Simulation summary

At the HSE06 hybrid DFT level, Cs1 Mo1 Nb1 O6 (P3) shows a calculated E_g of 4.49 eV.
According to HSE06 hybrid DFT, As1 Se1 Zr1 (Immm) has a calculated E_g of 0.00 eV.
At the HSE06 hybrid DFT level, C8H9BrO2 (Pnma) shows a calculated E_g of 4.54 eV.
According to r2SCAN meta-GGA, O8 Rb3 W2 (P2/c) has a calculated E_g of 1.34 eV.
At the HSE06 hybrid DFT level, Ag2 Al1 Sc4 Zn1 (R-3m) shows a calculated E_g of 0.00 eV.
According to r2SCAN meta-GGA, Hf6 Ni1 Sn2 (P-62m) has a calculated E_g of 0.00 eV.
According to r2SCAN meta-GGA, Be4 Cd1 S3 Te2 (Imm2) has a calculated E_g of 1.27 eV.
At the HSE06 hybrid DFT level, BiCu2AlS4 (I-42m) shows a calculated E_g of 1.19 eV.
At the HSE06 hybrid DFT level, As3 Ga1 In3 P1 (P4/mmm) ((001) plane strained biaxially by +2.4%) shows a calculated E_g of 0.00 eV.
At the HSE06 hybrid DFT level, scheelite lanthanum niobate shows a calculated E_g of 5.88 eV. Experimentally, LaNbO4 (C2/c) has an optical gap of 4.35 eV (from a fit that allows for excitons, at an unstated temperature, by diffuse reflectance, on a powder).
At the HSE06 hybrid DFT level, Dy3 F1 O12 Se4 (P63mc) (remark: 4f levels left out) shows a calculated E_g of 5.49 eV.
According to HSE06 hybrid DFT, Ge1 Ir4 Sn1 Zn2 (P4/mmm) has a calculated E_g of 0.00 eV.
According to DFT-LDA, Fe1 Ni6 W1 (P4/mmm) (under an applied pressure of 5 GPa) has a calculated E_g of 0.00 eV.
According to r2SCANh, Br5 Ca1 Cl1 Re1 (P1) (remark: not the ground state) has a calculated E_g of 2.46 eV.
According to r2SCAN meta-GGA, TiTa2W2N3 (I4/mmm) has a calculated E_g of 0.00 eV.
At the HSE06 hybrid DFT level, manganese mononitride (MnN) (P63/mmc) shows a calculated E_g of 0.00 eV.